DFT results

[PBEsol+DMFT] tetragonal Ag1 Ni2 Y3 (P4/mmm, tetragonal): largest persistent d-electron local moment in the paramagnet = 0.068 μB, largest unscreened (instantaneous) d-shell local moment = 1.015 μB, quasi-particle mass in units of the bare band mass = 1.136
[r2SCAN+rVV10] La2YTe3 (Immm): unscreened plasma energy of the conduction electrons = 4.77 eV, smallest principal Drude plasma energy ħω_p = 4.44 eV, lowest volume plasmon energy Ep = 10.47 eV, quasi-static Q_LSPR (−ε1/ε2) at 633 nm = 0.15, αs (opaque sample) = 50 %, daylight transmittance of a 10 nm film = 73 %
[HSE06+D3] K3SmGa3B12S12I (P6322) (remark: 4f levels left out): theoretical E_gap = 3.45 eV; vs measured: optical gap 2.35 eV (diffuse reflectance)
[r2SCAN] Hf2InTe4 (P2/m), +3% uniaxial strain along [010]: cell parameter a = 6.893 Å, lattice parameter b = 4.115 Å, c = 8.491 Å, ρ_calc = 6.773 g cm⁻³, mean nearest-neighbor separation = 2.967 Å, minimum distance from In to its nearest neighbors = 3.387 Å
[PBEsol+U] Ruddlesden-Popper Sr3Fe2O6 (I4/mmm): maximum polar LO phonon wavenumber = 674 cm^-1
[r2SCAN shifted to the HSE06 gap] trigonal Hf1 N2 Zn1 (P3m1, trigonal): refractive index at 589 nm (E ⊥ c) = 2.79, refractive index along the c axis at 589 nm = 2.61
[r2SCAN] tetragonal Ag4 Ca1 Y5 (P4/mmm, tetragonal): worst-axis ρ0λ = 45.4 ×10⁻¹⁶ Ω m²
[r2SCAN] Ba3Mg4Au4 (I-43m): plasma energy ħω_p = 3.56 eV, Fermi velocity vF (rms) = 4.52 ×10⁵ m/s, ρ·λ = 19.5 ×10⁻¹⁶ Ω m²
[r2SCAN] triclinic copper(II) hexafluorotitanate (CuTiF6) (P-1, triclinic), (001)-oriented surface, terminated by half a plane of Cu over 3 F: outward relaxation of surface Cu atoms relative to the slab center = -2.24 Å
[r2SCAN] monoclinic Au5 Cu1 (C2/m, monoclinic): imaginary part of the interband dielectric function at 3 eV = 7.3, imaginary part of the interband dielectric function at 5 eV = 4.7
[HSE06] Lu2Si2O7 (P43212), (100) surface, ending in O (out of LuSiO2) over half a plane of O, half a plane of O and LuSiO, from the bulk band edges: E_vac − E_CBM = 2.31 eV
[r2SCAN] monoclinic F1 Ge1 O4 Pa1 (C2/m, monoclinic): formation enthalpy = -2.99 eV per atom
[PBEsol] tetragonal Au2 La1 O4 (I41/a, tetragonal): cell volume per atom = 13.8 Å^3/atom
[r2SCAN] HfTi2Pt4Sb4 (I-42m): 11 component of the elastic stiffness tensor in Voigt notation = 185 GPa, 12 component of the elastic stiffness tensor in Voigt notation = 107 GPa, 13 component of the elastic stiffness tensor in Voigt notation = 105 GPa, 33 component of the elastic stiffness tensor in Voigt notation = 175 GPa, 44 component of the elastic stiffness tensor in Voigt notation = 58.4 GPa, 66 component of the elastic stiffness tensor in Voigt notation = 68.2 GPa
[r2SCAN] Heusler DyPd2In: unscreened plasma energy of the conduction electrons = 5.93 eV, lowest volume plasmon energy Ep = 12.20 eV, quasi-static Q_LSPR (−ε1/ε2) at 633 nm = 1.5, αs (opaque sample) = 33 %, daylight transmittance of a 10 nm film = 61 %, mean imaginary part of the interband dielectric function from 800 to 2500 nm = 34
[HSE06] monoclinic Ag4 K2 S3 (C2/m, monoclinic): theoretical lowest direct bandgap = 0.88 eV, theoretical Eg (with SOC) = 0.87 eV
[r2SCAN+U] hexagonal Ba3 Fe2 O9 W1 (P63mc, hexagonal), at T = 600 K: ω at 50% κph accumulation (100 nm grains) = 55 cm^-1, ω at 90% κph accumulation (100 nm grains) = 199 cm^-1
[DD-RSH-CAM] Cu2WO4 (P-1), Ta on W's site, site 2i at 0.49 0.07 0.82 (remark: further charges may be stable): E(0/−1) - E_VBM = 2.21 eV, E_CBM - E(0/−1) = 1.03 eV
[r2SCAN] hexagonal B6 C3 Sc1 Th2 (P6/mmm, hexagonal): B 2p electron count per atom (filled states) = 2.4, normalized first moment of the occupied B 2p projected density of states about EF = -4.78 eV, C 2p electron count per atom (filled states) = 3.2, normalized first moment of the occupied C 2p projected density of states about EF = -4.83 eV
[PET-OMat-S (machine-learned potential)] orthorhombic Hf4 Sc1 Ti1 (Amm2, orthorhombic), ε_biax = +2.4% in the (100) plane, all other strains zero: lowest ω_opt(Γ) (< 0 if imaginary) = 85.34 cm^-1
[r2SCAN+rVV10] hexagonal Cs1 S4 Tl1 Y2 (P-6m2, hexagonal), at T = 600 K: median velocity of phonons carrying heat along the best-conducting direction = 1.7 km s⁻¹, median relaxation time of heat-carrying phonons along the highest-κ direction = 2.0 ps
[GW (G₀W₀@r2SCAN)] cubic Ba4 Bi3 Na1 O12 (Im-3m, cubic): theoretical E_gap = 2.35 eV
[PBE+D3] monoclinic Cu1 Hg1 O6 Se2 (P21/c, monoclinic): cell volume per atom = 14.9 Å^3/atom; vs measured: volume 14.51 Å³/atom (293 K, diffraction)
[HSE06] tetragonal Cu1 In1 S4 Si1 (I-4, tetragonal), Cu_In (remark: further charges may be stable): E(0/−1) - E_VBM = 0.53 eV, E_CBM - E(0/−1) = 2.19 eV, E(−1/−2) - E_VBM = 1.58 eV, E_CBM - E(−1/−2) = 1.14 eV
[r2SCAN] tetragonal Ga1 Ir2 Ni4 Si1 (P-4m2, tetragonal): theoretical E_gap = 0.00 eV
[r2SCAN] orthorhombic Ga1 La2 Rh2(010) surface (Cmce, orthorhombic), terminated by La over Rh: outward relaxation of surface La atoms relative to the slab center = 0.10 Å
[r2SCAN] β-Si3N4 (P63/m): B0 = 255 GPa; vs measured: bulk modulus 234 GPa (β)
[r2SCAN] cubic Cs4 F12 K1 Zn3 (Im-3m, cubic): avg. Bader charge (Cs) = 0.92 e, avg. Bader charge (K) = 0.89 e, avg. Bader charge (Zn) = 1.58 e, avg. Bader charge (F) = -0.77 e
[PBEsol] tetragonal Br5 Cs2 I1 Ti1 (I4mm, tetragonal), under biaxial strain of +1% in the (110) plane: lowest ω_opt(Γ) (< 0 if imaginary) = 25.86 cm^-1
[r2SCAN] tetragonal Co1 Ge2 Si2 W1 (P4/mmm, tetragonal), Ga_Si, doped with 12.5% gallium: cell parameter a = 3.251 Å, c = 7.672 Å, average distance from the dopant site to its 10 nearest neighbors = 2.659 Å, ΔV/V (per-atom volumes) = 0.565 %
[r2SCAN] tetragonal Cu1 O3 W1 (P4mm, tetragonal): formation enthalpy = -1.80 eV per atom
[r2SCAN] rhombohedral Al2 Au4 Sr1 Zn1 (R-3m, rhombohedral): cell volume per atom = 19.7 Å^3/atom